{"formula": "Ba3MnN3", "sg": "P63/m, #176", "xc": "DFT (r2SCAN)", "resistivity times mean free path along worst axis [×10⁻¹⁶ Ω m²]": 626}
{"formula": "K2PtH2F8", "sg": "P21/c", "xc": "DFT (r2SCAN)", "energy above hull [meV/atom]": 0.0, "cohesive energy [eV/atom]": 3.63, "density [g/cm³]": 3.87, "formation energy with spin-orbit coupling [eV/atom]": -2.174}
{"formula": "Hg(SCN)2", "sg": "C2/m, #12", "xc": "hybrid DFT (HSE06)", "calculated least direct gap [eV]": 3.46}
{"formula": "Na3Sc2RuO6", "sg": "C2/m, #12", "xc": "DFT (r2SCAN)", "electron density of states mass [m_e]": 10, "effective density of conduction states at 300 K [per cm³]": 8.1e+20, "distance to the next conduction band of its spin [eV]": 1.86, "distance to the conduction bottom of the other spin [eV]": 1.65, "hole mass [m_e]": 4.3, "hole density of states mass [m_e]": 3.8}
{"formula": "MnAl6", "sg": "Cmcm", "case": "As substituting for Mn, 1 in 4", "xc": "r2SCAN+rVV10", "substitution energy [eV]": 2.41}
{"formula": "IrSbTe", "sg": "P213, #198", "case": "Ir vacancy defect (VIr)", "xc": "r2SCAN with HSE06 band edges", "transition level above valence band (0/-1) [eV]": 0.73, "transition level below conduction band (0/-1) [eV]": 0.53, "transition level above valence band (-1/-2) [eV]": 0.83, "transition level below conduction band (-1/-2) [eV]": 0.43}
{"formula": "AlAsSb (56.25% Sb)/InAlAs (75% In) heterojunction grown on InP(110)", "xc": "HSE06+SOC", "electron barrier from the first layer into the second [eV]": -0.598, "hole barrier from the first layer into the second [eV]": 0.099, "calculated first layer's gap [eV]": 1.399, "calculated second layer's gap [eV]": 0.900}
{"formula": "ZnTi3N2", "sg": "P63/mmc, #194", "xc": "DFT (r2SCAN)", "shear modulus [GPa]": 118, "Young's modulus [GPa]": 289}
{"formula": "CsPoF6", "sg": "R-3m, #166", "xc": "r2SCAN shifted to the HSE06 gap", "direct absorption at 589 nm [per μm]": 0.00}
{"formula": "Cd6TeS4Se", "sg": "Cm, #8", "xc": "DFT (r2SCAN)", "formation energy [eV per atom]": -0.76}
{"formula": "Ac2In(SH)S4", "sg": "Cmc21", "xc": "DFT (r2SCAN)", "distance to the next valence band [eV]": 0.11}
{"formula": "SnIrS", "sg": "P21/c, #14", "xc": "r2SCAN shifted to the HSE06 gap", "refractive index at long wavelengths": 3.95, "electronic permittivity": 15.6, "refractive index at 589 nm": 4.48, "birefringence at long wavelengths": 0.205, "birefringence at 589 nm": 0.318, "onset of direct absorption at 1 per μm [eV]": 1.30}
{"formula": "DyRe2", "sg": "P63/mmc, #194", "xc": "DFT (r2SCAN)", "mean Bader charge (Dy) [e]": 1.49, "mean Bader charge (Re) [e]": -0.74}
{"formula": "SrCF", "sg": "C2/m, #12", "case": "H interstitial (H_i), under the most favorable growth conditions for the defect", "xc": "r2SCAN with HSE06 band edges", "formation energy with Fermi level at valence band top (charge +1) [eV]": -1.61, "formation energy with Fermi level at valence band top (charge 0) [eV]": 1.93, "formation energy with Fermi level at valence band top (charge -1) [eV]": 4.98}
{"formula": "Mg9In2Bi", "sg": "P4/mmm", "xc": "DFT (r2SCAN)", "states at the Fermi level per eV per atom of its element (In 5s)": 0.053, "states at the Fermi level per eV per atom of its element (In 5p)": 0.66, "states at the Fermi level per eV per atom of its element (Bi 6s)": 0.026, "states at the Fermi level per eV per atom of its element (Bi 6p)": 0.34}
{"formula": "Ba2LaTaO6", "sg": "C2/m, #12", "case": "Mg-for-La substitution (MgLa)", "xc": "r2SCAN with HSE06 band edges", "zero phonon line (electron capture at charge 0) [eV]": 3.96, "relaxation energy (electron capture at charge 0) [eV]": 1.22, "mean phonon energy (electron capture at charge 0) [meV]": 44, "lower bound on the Huang Rhys factor (electron capture at charge 0)": 27.6, "classical barrier to nonradiative capture (electron capture at charge 0) [eV]": 1.52, "emission peak if radiative (electron capture at charge 0) [eV]": 2.73}
{"formula": "Sr2PdIrO6", "sg": "C2/m, #12", "xc": "DFT (r2SCAN)", "largest spin moment within a sphere [μB]": 1.03}
{"formula": "ZrTe3O8", "sg": "Ia-3", "xc": "DFT (r2SCAN)", "remark": "has imaginary modes", "most imaginary phonon frequency [cm-1]": -79, "highest phonon frequency [cm-1]": 875}
{"formula": "delta-NiIn", "sg": "Pm-3m", "case": "(110) surface, no spin", "xc": "DFT (r2SCAN)", "work function [eV]": 4.55}
{"formula": "Nb2WSi6", "sg": "C222, #21", "xc": "DFT (r2SCAN)", "elastic constant (C11) [GPa]": 401, "elastic constant (C12) [GPa]": 78.7, "elastic constant (C13) [GPa]": 95.5, "elastic constant (C22) [GPa]": 368, "elastic constant (C23) [GPa]": 109, "elastic constant (C33) [GPa]": 478}
{"formula": "La3YO", "sg": "Pm-3m, #221", "xc": "AM05", "lowest optical phonon at the zone centre (negative if imaginary) [cm⁻¹]": 92.70}
{"formula": "CuZn3", "sg": "Cmcm, #63", "xc": "DFT (r2SCAN)", "interband ε2 (3 eV)": 18, "interband ε2 (5 eV)": 4.3}
{"formula": "V2SiO4(100) slab", "sg": "Pnma, #62", "case": "terminated by V over 2 O, from the bulk band edges", "xc": "r2SCAN+U", "surface ionization energy [eV]": 3.11}
{"formula": "LaBe13", "sg": "Fm-3c, #226", "xc": "DFT (r2SCAN)", "interband ε2 (0.5 eV)": 48, "interband ε2 (0.75 eV)": 21, "interband ε2 (1 eV)": 20, "interband ε2 (1.25 eV)": 15, "interband ε2 (1.5 eV)": 15, "interband ε2 (2 eV)": 17}
{"formula": "MgCdZn2O4", "sg": "Pmm2, #25", "xc": "rVV10", "remark": "doubtful", "hole mass (harmonic mean over directions) [m_e]": 0.502}
{"formula": "β-Zn2P2O7", "case": "S-for-O substitution (SO), 8j position, fractional coordinates 0.22, 0.15, 0.22, at the defect's most favourable allowed chemical potentials", "xc": "r2SCAN with HSE06 band edges", "formation energy with Fermi level in mid gap [eV]": 1.36}
{"formula": "AgGa4Al7", "sg": "P-3m1", "xc": "DFT (r2SCAN)", "absorption of a small sphere in water (400 to 700 nm) [μm²/μm³]": 2.7, "absorption of a small sphere in water (700 to 1350 nm) [μm²/μm³]": 0.69}
{"formula": "Ba7Fe(BO3)6", "sg": "R-3, #148", "xc": "r2SCAN+U", "vibrational free energy (50 K) [meV/atom]": 79, "vibrational free energy (100 K) [meV/atom]": 76, "vibrational free energy (200 K) [meV/atom]": 64, "vibrational free energy (298 K) [meV/atom]": 44, "vibrational free energy (600 K) [meV/atom]": -51, "vibrational free energy (1000 K) [meV/atom]": -228}
{"formula": "C4HCl2NO2", "sg": "P21/c", "xc": "r2SCAN+rVV10", "energy above hull [meV/atom]": 174, "cohesive energy [eV/atom]": 5.05, "density [g/cm³]": 1.98}
{"formula": "Rh(111) on SnO2(100) (rutile structure)", "xc": "r2SCAN+rVV10", "remark": "the interface didn't stay intact; this method failed a lab check: a work of adhesion's change between two substrates", "work of separation [J/m²]": 1.71, "work of adhesion (at most twice the metal's surface energy) [J/m²]": 1.71, "contact angle [degrees]": 111}
{"formula": "cubic Mg2Ge", "xc": "DFT (r2SCAN)", "energy above hull [meV/atom]": 0.0, "cohesive energy [eV/atom]": 2.79, "density [g/cm³]": 3.12, "experiment": "density 3.086 g/cm³"}
{"formula": "Cu4O3", "sg": "I41/amd, #141", "xc": "DFT (PBEsol)", "remark": "doubtful: it relaxed to a cell whose proportions differ from the given one's by over 8%", "density of states within about 0.4 eV of the Fermi level [states/eV per atom]": 0.445, "spin polarisation near the Fermi level [%]": 4.43, "largest spin moment on one atom [μB]": 0.261, "experiment": "ordered moment 0.46 μB (single crystal, for Cu, single-crystal neutron diffraction)"}